## La₃AgGeS₇ (P6₃), at 300 K
DFT (r2SCAN) results
median MFP of heat-carrying phonons: 27 nm
median heat-carrier speed: 2.3 km/s
median τ of heat-carrying phonons: 14 ps

## rhombohedral GeTe, Na_Ge center
DD-RSH-CAM results
acceptor level (0/-) above Ev: 0.00 eV
acceptor level (0/-) below Ec: 0.56 eV

## Ca₂Mn₂O₂SeS (Cm)
DFT (r2SCAN) results
specific heat at constant volume at 298 K: 0.527 kJ/(kg K)

## Pd₃Pt (Cmmm)
DFT (r2SCAN) results
atomic volume: 15.0 Å³ per atom

## Pm-3m CoAl(110) on P63/mmc GaS(0001)
r2SCAN+rVV10 results
minimum interfacial distance: 2.15 Å
dipole-induced potential shift at the interface: 0.490 eV

## CoMnO₄ (I4₁md)
hybrid DFT (HSE06) results
calculated band gap: 1.04 eV

## Hf₂WTiO₈ (Pm), Cl_O center (site 6 of 8), 1 in 16
DFT (PBEsol) results
maximum local spin moment: 0.923 Bohr magnetons

## δ-UO₃
hybrid DFT (HSE06) results
calculated minimum direct band gap: 3.59 eV
experimental value: UO3 (P21): band gap = 2.17 eV (experimental value quoted from Idriss)